First-principles data

We ran r2SCAN on Rb2SrMgH6 (space group Fm-3m) and found that its atomic volume is 17.2 Å³ per atom.
We ran PET-OMat-S (machine-learned potential) on IrO$_2$ (iridium oxide) (space group P4$_2$/mnm, #136) and found that its atomic volume is 11.0 Å³ per atom. Measurements on it find a volume of 10.68 Å³/atom (diffraction).
When CaCu$_2$GeSe$_4$ (space group I$\bar{4}$2m, #121) is calculated with PET-OMat-S (machine-learned potential), the atomic volume is 24.6 Å³ per atom.
We ran r2SCAN+rVV10 on GaMnNiPd (space group I$\bar{4}$m2, #119) and found that its atomic volume is 13.2 Å³ per atom.
We ran r2SCAN on YCu2InO4 (space group P-3m1) and found that its atomic volume is 14.5 Å³ per atom.
When KBiSe2 (space group R3m) is calculated with HSE06, the atomic volume is 30.8 Å³ per atom. When KBiSe2 (R-3m) is measured, the volume is 30.22 Å³/atom (298 K, diffraction).
When Ag$_2$PdSc (space group Pmmn, #59) is calculated with r2SCAN, the atomic volume is 17.2 Å³ per atom.
We ran r2SCAN on MoNb$_2$ (space group I4/mmm, #139) and found that its atomic volume is 17.1 Å³ per atom.
When CaCu$_2$ScSn$_2$ (space group P$\bar{3}$m1, #164) is calculated with MACE-MPA-0 (machine-learned potential), the atomic volume is 21.7 Å³ per atom.
When BaHf$_2$N$_4$Sr (space group P2$_1$, #4) is calculated with r2SCAN, the atomic volume is 19.8 Å³ per atom.
When B$_6$CoCr$_9$ (space group I4/m, #87) is calculated with r2SCAN, the atomic volume is 9.1 Å³ per atom.
We ran r2SCAN on Li3AgH4 (space group Pmn21) and found that its atomic volume is 10.2 Å³ per atom.